Computed values

PBE predicts that monoclinic HfO2 (P21/c) has an εs of 18.7. As measured, it has a static permittivity of 17 (monoclinic).

PBE+D3(BJ) predicts that a free-standing 2D crystal of α-TiCl3 (R-3, rhombohedral) (N = 2 layers) has a cleavage energy Ecl of 0.24 J/m^2.

r2SCAN gives Ni3Mo2Si Laves phase a highest magnetic moment on any atom of 0.42 μ_B, a magnetization of 0.23 T, a magnitude of the spin polarization at the Fermi level of 16 % and a lowest energy among non-FM spin configurations, referenced to FM of 0.0 meV per magnetic atom.

r2SCAN predicts that NiMgO2 (P4/mmm, tetragonal) has a highest magnetic moment on any atom of 1.56 μ_B, a magnetization of 0.00 T and a lowest energy among non-FM spin configurations, referenced to FM of -197 meV per magnetic atom.

revPBE gives zinc-blende BP (pressure: 20 GPa) a calculated lowest direct bandgap of 3.601 eV. Experimentally, BP (F-43m) has a smallest direct gap of 4.25 eV (film, photo- and electroreflectance).

HSE06 gives Be2As2O7 (Cm, monoclinic) a calculated minimum direct band gap of 4.73 eV.

PET-MAD-S 1.6 (machine-learned potential) gives cubic LuH2 (+2.25% biaxial (001) strain at constant perpendicular cell length) a lowest Γ-point phonon frequency excluding acoustic modes (imaginary reported as negative) of 999.9 1/cm.

PBE predicts that GaZnLa (P6_3mc, hexagonal) has a ρ of 6.47 g/cm3, an energy above the lowest-energy combination of other phases of -21 meV per atom, an atomization energy per atom of 3.21 eV atom⁻¹ and a D(EF) of 0.12 per eV per atom.

r2SCAN+rVV10 gives InBi3S6 (R3m, rhombohedral) a magnetic moment per atom of 0.00 μB per atom.

r2SCAN gives PON (Pna2_1, orthorhombic) a magnetic moment per atom of 0.00 μB per atom.

GLLB-SC predicts that KO (P6_3/mmc, hexagonal) has a CBM effective mass of 1.20 m_0.

PBEsol predicts that galena (PbS) (Fm-3m) has a mean atomic volume of 25.7 A^3/atom. In experiments on it, the volume is 25.91 Å³/atom (150 K, diffraction).